DFT results

CuIn5Te8 (P-42m) (at 300 K) was studied in r²SCAN+rVV10, where its κ_lat (a axis) equals 2.4 W m-1 K-1, its κ_lat (b axis) equals 2.4 W m-1 K-1 and its κ_lat (c axis) equals 2.1 W m-1 K-1.
the silver(110)/Te₂SO₇(010) interface, lattice match 2 was studied in r²SCAN+rVV10, where its shortest interfacial contact distance equals 2.54 Å and its interface dipole Δ equals -0.517 eV.
Within r²SCAN + spin-orbit coupling, CaLaBiTe (R3m, no. 160) (remark: The undoped crystal's own electrons and holes change the coefficient by 10 μV/K or more up to 10¹⁹ per cm³ at 300 K, up to 10¹⁹ at 600 K and up to 10²⁰ at 900 K, and the second set's often at heavier doping and lower temperature too. Those values, of which some even have their sign reversed, hang on the gap, and on giving electrons and holes the same relaxation time. r2SCAN usually makes a gap too narrow. HSE06 gives these bands a gap of 0.14 eV) is found to have an intrinsic Seebeck coefficient at room temperature of -123 μV/K, an intrinsic Seebeck coefficient at 600 K of -106 μV/K and an intrinsic Seebeck coefficient at 900 K of -99 μV/K.
W₃B₂ (P4/mbm, no. 127) was studied in r2SCAN, where its heat of formation equals -0.28 eV per atom.
Within r²SCAN+rVV10, Ba₃ScUS₆ (R3̄c, no. 167) is found to have an E_hull of 0.0 meV/atom, a cohesive energy of the solid of 5.55 eV per atom, a mass per unit volume of 5.01 g/cm^3 and a formation energy with SOC of -2.330 eV per atom.
Within r2SCAN, In₃AlAs₂Sb₂ (Cmm2, no. 35) (-1% uniaxial strain along [010]) (remark: without LO-TO splitting) is found to have a highest phonon wavenumber at q = 0 (without LO–TO splitting) of 310 1/cm.
Within r2SCAN, Mg5Pt6Ge (Cmmm) is found to have a worst-axis resistivity scaling figure of merit ρ_0 × λ of 22.4 ×10⁻¹⁶ Ω m².
Within r2SCAN, Y₂TaRu₃ (Cmmm, no. 65) is found to have an unscreened free-carrier plasma energy ħω_p of 4.72 eV, a minimum unscreened plasma energy over polarizations of 4.59 eV, a lowest plasmon excitation energy of 12.08 eV, a solar absorptance of an opaque sample of 45 %, a daylight transmission at 10 nm thickness of 25 % and a hyperbolic bandwidth of 0.00 eV.
Cs₃Be₂F₈ (R3̄m, no. 166) was studied in HSE06, where its highest F on-site moment magnitude within atom-centered spheres equals 0.15 μ_B.
LaMoO₅ (P2₁/c, no. 14) was studied in r2SCAN, where its average volume per atom equals 16.4 Å3/atom.
Within r²SCAN+rVV10, a substitutionally disordered alloy of Fe₀.₁₂₅Pb₀.₈₇₅S (Fm3̄m, no. 225) is found to have a mixing energy of 41.5 meV/atom, an interaction parameter Ω of 0.758 eV per shared site, a spin magnetisation per atom of 0.00 Bohr magnetons per atom, a mass per unit volume of 7.19 g/cm^3 and a V/V_Vegard − 1 of 3.6 %.
RuMo₂Te₄ (P1, no. 1) was studied in r²SCAN+rVV10, where its electron mass 13° off the [11̄1] direction equals 1.2 m₀, its electron mass 14° off the [101̄] direction equals 1.8 m₀ and its electron mass 13° off the [111] direction equals 3.5 m₀.
C₁₂H₉AuCl₃N₃ (P1̄, no. 2) was studied in r²SCAN+rVV10, where its heat of formation equals -0.06 eV per atom.
GdCoH₆ (R3̄m, no. 166) was studied in r2SCAN, where its E_hull equals 0.0 meV/atom, its cohesive energy of the solid equals 3.25 eV per atom and its mass per unit volume equals 6.13 g/cm^3.
AgTaO₃ (R3c, no. 161) was studied in vdW-DF-cx, where its average volume per atom equals 12.1 Å3/atom. When it is measured, the volume is 12.10 Å³/atom (diffraction).
Within Boltzmann equation in the hybrid HSE06, Ag₃In₂GaSe₆ (C2, no. 5) (temperature: 300) is found to have an average κ_L at room temperature (HSE06, BTE) of 1.13 W m-1 K-1, a phonon thermal conductivity κ_ph in the direction where it is lowest, from the Boltzmann equation with HSE06 at room temperature of 1.05 W m-1 K-1, an anisotropy factor κ_lat(max)/κ_lat(min) at room temperature from the BTE with the HSE06 hybrid functional of 1.13 and a HSE06 mean relative line width of the phonon modes at room temperature from the Peierls-Boltzmann equation of 5.14 %.
Cl_{Se} in TlSbP₂Se₆ (P2₁, no. 4) (site 2a at 0.09 0.7 0.23) was studied in r²SCAN+rVV10 with HSE06 band edges, where its (1+/1−) thermodynamic transition level above the valence band edge equals 1.12 eV and its (1+/1−) thermodynamic transition level below the conduction band edge equals 0.95 eV.
CoC (R3̄m, no. 166) was studied in r²SCAN+rVV10 (remark: the magnetic order is undecided), where its magnetic moment equals 0.89 Bohr magnetons per atom.
Within r2SCAN, perovskite KCuF₃ (I4/mcm, no. 140) is found to have a specific heat capacity at constant volume c_V (T = 298 K) of 0.696 kJ/(kg K).
Within HSE03, μ-Nb₆Ni₇ is found to have an average volume per atom of 13.6 Å3/atom.
Conduction electrons in BPS₄ (I222, no. 23) was studied in HSE06 + spin-orbit coupling, where its absolute Seebeck coefficient S(T = 300 K) at doping level N = 1e+18 cm⁻³ equals -560 μV/K, its absolute Seebeck coefficient S(T = 300 K) at doping level N = 1e+19 cm⁻³ equals -363 μV/K, its absolute Seebeck coefficient S(T = 300 K) at doping level N = 1e+20 cm⁻³ equals -174 μV/K and its absolute Seebeck coefficient S(T = 300 K) at doping level N = 1e+21 cm⁻³ equals -44 μV/K.
SrPtCu (Imma, no. 74) was studied in r2SCAN, where its elastic constant C44 equals 38.7 GPa, its elastic constant C55 equals 46.4 GPa and its elastic constant C66 equals 29.3 GPa.
Within r2SCAN, Ca₂ScRh₄Sb₃ (P4̄m2, no. 115) is found to have a plasma frequency ω_p of 2.65 eV, a √⟨v_F²⟩ of 3.28 ×10⁵ m/s, a λ × ρ_0 of 25.3 ×10⁻¹⁶ Ω m², a minimum plasma frequency of 2.64 eV, a highest plasma frequency ω_p in any direction of 2.67 eV and a resistivity scaling figure of merit ρλ for the best axis of 25.2 ×10⁻¹⁶ Ω m².
Geᵢ in Bi₂GeO₅ (Cmc2₁, no. 36) was studied in r²SCAN with HSE06 band edges (remark: further charges may be stable), where its unpaired electron number in the q = +4 state equals 0.00, its unpaired electron number in the q = +3 state equals 1 and its unpaired electron number in the q = 0 state equals 0.00.
W₅₇B₃₁Nb₁₂ glass was studied in r2SCAN (remark: a learned potential made the glass; this method failed its lab check), where its κ_tot at 100 K equals 1.85 W m-1 K-1, its κ_tot at 150 K equals 2.64 W m-1 K-1, its κ_tot at 200 K equals 3.41 W m-1 K-1, its κ_tot at 250 K equals 4.17 W m-1 K-1, its κ_tot at 400 K equals 6.44 W m-1 K-1 and its κ_tot at 500 K equals 7.96 W m-1 K-1.
Within r²SCAN+rVV10, rhodium(111) bonded to titanium dioxide (110) (brookite structure) is found to have an interface spacing of 1.65 Å.
Within PBEsol, Ga₂GeSe (I4̄2d, no. 122) (at 8 GPa) (remark: without LO-TO splitting) is found to have a highest phonon wavenumber at q = 0 (without LO–TO splitting) of 325 1/cm.
MgAl₃Ge₃ (R3̄, no. 148) was studied in r2SCAN, where its absolute value of eQV_zz/h at the aluminum nucleus equals 1.76 MHz, its position of the highest-frequency peak in the aluminum NQR spectrum equals 0.496 MHz, its V_zz at the Ge nucleus equals 3.99 ×10²¹ V/m², its germanium electric field gradient (EFG) asymmetry parameter equals 0.28, its absolute value of eQV_zz/h at the germanium nucleus equals 18.9 MHz and its position of the highest-frequency peak in the germanium NQR spectrum equals 3.13 MHz.
Within r2SCAN, Fe₃Rh₄In (P4/mmm, no. 123) is found to have a heat of formation of -0.29 eV per atom.
AcCoGeH (P4/nmm, no. 129) was studied in r2SCAN, where its V_zz at the Ge nucleus equals 4.14 ×10²¹ V/m², its germanium electric field gradient (EFG) asymmetry parameter equals 0.28, its absolute value of eQV_zz/h at the germanium nucleus equals 19.6 MHz, its position of the highest-frequency peak in the germanium NQR spectrum equals 3.25 MHz and its V_zz at the H nucleus equals -0.03 ×10²¹ V/m².
Ra₂MnNpO₆ (Fm3̄m, no. 225) was studied in r²SCAN+U, where its E_hull equals 0.0 meV/atom and its mass per unit volume equals 8.99 g/cm^3.
Within r²SCAN+rVV10, SrCaAu₂As₂ (Pmma, no. 51) is found to have a compression modulus of 69 GPa.